crystal; space group; method; remark; magnetic moment per atom [μB/atom]; measured
tetragonal MnPt4Zn3; I4/mmm; r2SCAN; -; 0.00; -
tetragonal SrCuCl4; I4/mcm; TASK; not the ground state; 0.17; -
Zn3Mo2O9; P21/m; r2SCAN+rVV10; -; 0.00; -
tetragonal Fe6CoPd; P4/mmm; r2SCAN; the magnetic order is undecided; 2.39; -
triclinic MnFe4In; P-1; r2SCAN; -; 2.41; -
orthorhombic MoInO4; Cmmm; LDA; -; 0.16; -
melilite-type Ba2CoGe2O7; -; r2SCAN+U; -; 0.00; saturation moment per atom = 0.275 μB (in a saturating field, in the basal plane, 4 K, magnetization)
tetragonal Fe4Ni15As; P4/mmm; r2SCAN; the magnetic order is undecided; 1.13; -
hexagonal ScFe6Si6; P6/mmm; r2SCAN; -; 0.00; -
BaPtAs2; Cmcm; r2SCAN; -; 0.00; -
BiP2O6F; P21; r2SCAN+rVV10; -; 0.00; -
cubic CuAl2S4; Fd-3m; r2SCAN; the magnetic order is undecided; 0.00; -
tetragonal Cr2MnSnN; P4/mmm; r2SCAN; -; 0.00; -
α-sodium manganese dioxide; C2/m; r2SCAN+U; -; 0.00; -
tetragonal Zr3Ge2AsSeS2; P-4m2; r2SCAN; -; 0.00; -
tetragonal Y2Mg3; P4/mmm; r2SCAN; -; 0.00; -